Calculated properties

Task: estimate the r²SCAN result for the (210) surface of YSbO4 (P21/c).
Answer: surface energy per unit area 1.34 J/m²

Task: estimate the HSE result for AuNi4 (R-3m) (remark: doubtful: the cell isn't fully relaxed).
Answer: net magnetic moment μ 0.74 μB/atom

Task: estimate the r2SCAN+rVV10 with HSE06 band edges result for the Nb vacancy in AgNbRb2S4 (Fddd) (in the growth that favours it most) (remark: further charges may be stable).
Answer: defect formation energy at the valence band maximum (q = +2) 0.60 eV, defect formation energy at the valence band maximum (q = +1) -0.04 eV, defect formation energy at the valence band maximum (q = 0) 1.60 eV, defect formation energy at the valence band maximum (q = -1) 3.53 eV and defect formation energy at the valence band maximum (q = -3) 10.02 eV

Q: What does HSE give for GaN3Sr3 (R3m)?
A: The calculated bandgap energy is 1.93 eV.

Task: estimate the r²SCAN result for HfNb (Imma).
Answer: main component Vzz of the EFG tensor at Hf -3.75 ×10²¹ V/m², electric field gradient asymmetry η at the hafnium nucleus 0.50, magnitude of the Hf quadrupole coupling constant 305 MHz, max. NQR freq. (Hf) 63.7 MHz, main component Vzz of the EFG tensor at Nb 4.31 ×10²¹ V/m² and electric field gradient asymmetry η at the niobium nucleus 0.21

In the lab, CV2 (Pbcn) shows a = 4.567, b = 5.744, c = 5.026 Å (diffraction, on the paper's own axes). In the lab, CV2 (hexagonal close-packed, P63/mmc) shows a density of 5.665 g/cm³.
Q: What does r²SCAN give for CV2 (Pbcn)?
A: The a is 4.513 angstrom, the unit cell dimension b is 5.746 angstrom, the lattice parameter c is 5.009 angstrom, the density is 5.825 g/cm³, the nearest-neighbor distance averaged over all atoms is 2.004 angstrom and the shortest center-to-vertex distance in the V coordination polyhedron is 2.004 angstrom.

Task: estimate the r2SCAN + spin-orbit coupling result for AgAlS4Sn (Imma) (remark: The undoped crystal's own electrons and holes change the coefficient by 10 μV/K or more up to 10¹⁹ per cm³ at 900 K, and the second set's often at heavier doping and lower temperature too. Those values hang on the gap, and on giving electrons and holes the same relaxation time. r2SCAN usually makes a gap too narrow. HSE06 gives these bands a gap of 1.41 eV).
Answer: relaxation-time-normalized electrical conductivity of the undoped crystal at 600 K 0.0022 ×10¹⁸ per Ω m s and relaxation-time-normalized electrical conductivity of the undoped crystal at 900 K 0.063 ×10¹⁸ per Ω m s

Q: What does r²SCAN give for the (111) surface plane of iron trigallide (P4_2/mnm) (no spin)?
A: The electron work function is 4.32 eV.

Q: What does r2SCAN+U give for BaBi2CoO2(PO4)2 (P21/c)?
A: The size of the spin moment per cobalt atom with spin-orbit interaction included is 2.63 μB and the net spin magnetic moment including spin–orbit interaction is 3.00 μB per formula unit.

Q: What does r²SCAN give for B3Pt4 (C2/c)?
A: The average Pt Bader charge is -0.35 e and the average B Bader charge is 0.46 e.

Task: estimate the r2SCAN shifted to the HSE06 gap + spin-orbit coupling result for WMo2Te6 (P3m1).
Answer: calculated offset of the absorption onset above the band gap 0.27 eV, direct absorption onset at α = 10 μm⁻¹ 1.69 eV, coefficient of direct absorption for 589 nm light 29 per μm and maximum theoretical PV efficiency for a 0.5-micrometer-thick absorber (direct absorption only) 24.5 %

Q: What does r²SCAN give for KNaO7S2 (P-1) (remark: without LO-TO splitting)?
A: The highest optical phonon frequency at Γ is 1311 cm⁻¹.

Q: What does r²SCAN give for MnMoRh6 (P4/mmm)?
A: The average Mo Bader charge is 1.06 e, the average Mn Bader charge is 0.91 e and the average Rh Bader charge is -0.33 e.

Q: What does r²SCAN give for Ta3FeRu2 (Cmmm)?
A: The shortest Ta–Fe bond length is 2.67 angstrom and the shortest Ta–Ru bond length is 2.70 angstrom.

Task: estimate the r²SCAN result for Zr2TaMo (P4mm).
Answer: free-carrier plasma energy without interband screening 5.03 eV, lowest bare plasma energy over all polarisations 4.00 eV, first (lowest) plasmon energy 13.26 eV, solar absorptivity of the opaque material 37 %, visible light transmittance of a 10 nm film 20 % and width of the hyperbolic region 0.00 eV

Q: What does r²SCAN give for Ga2Ir3Ta (P4/mmm)?
A: The imaginary dielectric function ε2 (interband only) at 3 eV is 13 and the imaginary dielectric function ε2 (interband only) at 5 eV is 9.9.

Task: estimate the r2SCAN shifted to the HSE06 gap result for MgHfF6 (R-3).
Answer: direct absorption onset at α = 1 μm⁻¹ 10.01 eV, calculated offset of the absorption onset above the band gap 0.11 eV, direct absorption onset at α = 10 μm⁻¹ 10.12 eV, coefficient of direct absorption for 589 nm light 0.00 per μm and maximum theoretical PV efficiency for a 0.5-micrometer-thick absorber (direct absorption only) 0.0 %

Q: What does r²SCAN give for B5C36N5 (Cm)?
A: The net magnetic moment μ is 0.00 μB/atom.

Q: What does r²SCAN give for Al5MgPt6 (C2/m)?
A: The CIELAB lightness L* is 80, the CIE 1976 a* coordinate is -2, the CIE 1976 b* coordinate is 5 and the CIELAB chroma C* is 5.

Task: estimate the r²SCAN result for F7K2RbZn2 (I4/mmm) (at 300 K).
Answer: cubic anharmonicity of the forces at classical thermal amplitudes as a percentage of the harmonic term 25, four-phonon scattering as a percentage of all scattering of heat-carrying phonons 16 and wave-like tunneling share of κL in percent 18

Task: estimate the SevenNet-l3i5 (machine-learned potential) result for N4NbTi2Zr (Pmm2).
Answer: bulk modulus B 301 GPa

Task: estimate the r²SCAN result for AgCoZn6 (P4/mmm).
Answer: width of the hyperbolic region 0.00 eV and absorptive part ε2 of the interband dielectric function averaged from 800 to 2500 nm 37

Q: What does r²SCAN give for BiCoZr3 (P2_1/m)?
A: The C44 is 39.6 GPa, the C55 is 51.2 GPa, the C66 is 59.7 GPa, the C15 is -9.2 GPa, the C25 is 5.4 GPa and the C35 is -8.3 GPa.

Task: estimate the GGA-PBEsol result for AlLi2 (C2/m).
Answer: softest optical mode frequency at q = 0 (negative if unstable) 141.5 cm⁻¹

Task: estimate the HSE result for AgCoZnGa (F-43m).
Answer: softest optical mode frequency at q = 0 (negative if unstable) 135.6 cm⁻¹

Q: What does HSE give for Cu3Ga2Ni3 (Pmmm) (-3% biaxial strain in the (010) plane)?
A: The calculated bandgap energy is 0.00 eV.

Task: estimate the PET-OMat-S (machine-learned potential) result for In2La6N (Fm-3m).
Answer: E_form -0.58 eV atom⁻¹

Task: estimate the r²SCAN result for TaNb2W3 (Amm2).
Answer: room-temperature resistivity 7.7 μΩ cm

Q: What does r2SCAN+rVV10 with HSE06 band edges give for MgB4(101) with a cubic CdSe(110) overlayer?
A: The valence-band offset (CdSe minus MgB4) is -1.96 eV and the conduction-band offset (CdSe minus MgB4) is -1.24 eV.

Q: What does r²SCAN give for the (010) surface plane of α-calcium zinc phosphate (terminated by O over Zn)?
A: The ESS − EV (filled surface states) is 0.44 eV and the average surface stress (fxx + fyy)/2 (positive in tension) is -0.2 N/m.

Task: estimate the HSE result for F2MnTe (R-3m).
Answer: maximum absolute local magnetic moment on Mn (atomic-sphere integration) 4.27 μB

Q: What does r²SCAN give for Ni2TiIn (Fm-3m)?
A: The Drude plasma frequency is 3.96 eV, the r.m.s. Fermi speed is 3.09 ×10⁵ m/s and the figure of merit ρ0λ is 10.3 ×10⁻¹⁶ Ω m².